Computed values

crystal & symmetry & system & experimental value & method & remark & result \\
\hline
BiBaSe2F & P4/nmm, tetragonal & +1% uniaxial strain along [110] & - & HSE06 & - & a-axis lattice constant 4.277 angstrom; unit-cell parameter c 14.92 angstrom; volumetric mass density 6.367 g/cm^3; mean nearest-neighbour distance 2.706 angstrom; min. F–1NN distance 2.648 angstrom; longest F–X distance (X = first-shell neighbor) 2.648 angstrom \\
MgHgZn2Te4 & P3m1 & (11-20) surface, 4.4 Å film & - & PBEsol & - & surface energy per unit area 0.22 J/m2 \\
CaBi2F12 (calcium bismuth fluoride) & P-1, triclinic & - & - & r2SCAN+rVV10 & without LO-TO splitting & ω_max(Γ) 599 cm-1 \\
FrRb2PtO4 (francium rubidium platinum oxide) & Immm, orthorhombic & - & - & r2SCAN shifted to the HSE06 gap & - & zero-frequency electronic refractive index 2.07; ε∞ 4.31; RI at 589 nm 2.40; birefringence Δn at long wavelengths 0.544; birefringence Δn at 589 nm 0.840; photon energy hν at the 1 per micron onset of direct absorption 2.24 eV \\
V6PtGa & Pm-3 & - & - & r2SCAN & - & formation energy -0.38 eV per atom \\
ZrPtAl & P-62c & - & - & r2SCAN & - & ρλ product along the least favorable axis 59.6 ×10⁻¹⁶ Ω m² \\
AlNaH3BP2O10 & C2/c, monoclinic & - & - & r2SCAN & - & Vzz at the P nucleus 3.21 ×10²¹ V/m²; EFG asymmetry parameter η at the P site 0.51 \\
C4H6O2S2 & P-1 & - & - & r2SCAN+rVV10 & - & formation energy -0.37 eV per atom \\
orthorhombic ZrCaO3 & - & +1.6% uniaxial strain along [010] & unstrained ZrCaO3 (Pnma): volume = 12.87 Å³/atom (diffraction) & WC & - & cell volume per atom 12.9 Å^3/atom \\
CuS2C2O6F6 & P-1, triclinic & -1% uniaxial strain along [010] & - & PBEsol+DMFT & - & maximum dynamically screened moment of a d shell in the paramagnetic state 0.953 μ_B; maximum instantaneous local moment of a d shell 0.982 μ_B \\
4H-PbI2 & - & - & PbI2 (P-3m1): cohesive energy = 1.97 eV per atom, formation enthalpy = -175.5 kJ/mol (standard enthalpy quoted from a thermochemical table); PbI2 (hexagonal, P-3m1): density = 6160 kg/m³ (298 K) & r2SCAN+rVV10 & - & E_above_hull 0.0 meV/atom; cohesion energy 2.74 eV per atom; volumetric mass density 6.02 g/cm^3; SOC-corrected formation energy -0.645 eV per atom \\
Li2AlRhO4 (lithium aluminum rhodium oxide) & P2/m, monoclinic & - & - & N12 & - & cell volume per atom 8.6 Å^3/atom \\
TiCr2 intermetallic & Fd-3m, cubic & In at the Ti position, 1 in 8 & - & r2SCAN & - & energy of substitution 1.15 eV \\
In2Al2BP5 & Cm & - & - & LDA & - & conduction-band effective mass 0.44 m_e \\
P2_1/c NdS2(100)/P4/nmm NdSF(001) heterojunction & - & - & - & r2SCAN+rVV10 with HSE06 band edges & 4f levels left out & valence-band offset (film minus the substrate) 0.856 eV; conduction-band offset (film minus the substrate) -0.181 eV \\
TiNb2C2 & C2/c & - & - & r2SCAN & - & cell volume per atom 12.9 Å^3/atom \\
C9H7BrCuN3O2(111) surface & P-1, triclinic & outermost layer OH2 (out of C4O2H4), subsurface C4OH2 (out of C4O2H4) and CuC4N2H, from the bulk band edges & - & r2SCAN+rVV10 & - & CBM depth below vacuum 3.34 eV \\
HgCd2 intermetallic & I4/mmm, tetragonal & - & - & r2SCAN & - & net magnetization 0.00 Bohr magnetons per atom \\
CaMn4Al8 & Immm & - & - & r2SCAN & not the ground state; doubtful & DOS near EF (about ±0.4 eV) 0.649 states/eV per atom \\
BaSr2As2 (barium strontium arsenide) & P-3m1, trigonal & interstitial H & - & HSE06 & - & charge-state transition level (+/-) referenced to the VBM 1.10 eV; charge-state transition level (+/-) under the CBM 0.92 eV \\
Ga4AsSb3 & I-42m & - & - & r2SCAN & - & lowest q = 0 optical phonon frequency ν_opt (minus sign if imaginary) 63.21 cm-1 \\
Cr2Rh3Ir4 intermetallic & C2/m, monoclinic & - & - & r2SCAN & - & d ln M/d ln V 1.80; modulus of hydrostatic compression 279 GPa \\
NiIr2F9 (nickel iridium fluoride) & P321, trigonal & - & - & r2SCAN & - & cohesive energy per atom with spin-orbit coupling (SOC) 3.85 eV per atom \\
Sc3HfZr2Ir6 & C2/m & - & - & PET-MAD-S 1.6 (machine-learned potential) & - & bulk elastic modulus 163 GPa \\